Compound	Space group	System	Functional	Result	measured
BiAgSCl2	No. 63	-	HSE06	theoretical minimum direct band gap 1.97 eV	-
BeLiSb	No. 186	-	HSE06	theoretical minimum direct band gap 1.77 eV	-
LiInMo2O8	C2/c	-	r²SCANh	theoretical minimum direct band gap 4.16 eV; theoretical density 5.40 g/cm3	LiInMo2O8 (phase not stated): density = 4.21 g/cm³ (single crystal)
In2Se3	No. 160	-	HSE06+D3	theoretical minimum direct band gap 1.63 eV; theoretical density 5.94 g/cm3; formation energy with respect to competing phases -32 meV/atom	band gap = 1.25 eV (alpha (3R), rhombohedral layered, 300 K, scanning tunnelling spectroscopy); In2Se3 (orthorhombic): density = 5.67 g/cm³
CdYCsTe3	No. 63	-	HSE06	theoretical minimum direct band gap 2.31 eV	-
SrPb4Be16Ti4O29	Cm	-	HSE06	theoretical minimum direct band gap 3.34 eV; theoretical electronic band gap Eg with SOC included 3.24 eV	-
SbTeBr	No. 62	-	HSE06	theoretical minimum direct band gap 1.59 eV	-
Zr2Cs3Cl9	No. 167	-	r²SCAN+rVV10	theoretical minimum direct band gap 0.79 eV	-
NiCs3Cl5	No. 63	-	r²SCAN+U	theoretical minimum direct band gap 3.04 eV	-
TaI2ClF6	No. 9	-	HSE06	theoretical minimum direct band gap 2.39 eV	-
Ni3Sb4O6F6	No. 217	-	PBE	theoretical minimum direct band gap 1.48 eV	-
GaTlNH	No. 156	NSP calculation	HSE06+D3	theoretical minimum direct band gap 1.12 eV; theoretical density 7.68 g/cm3	-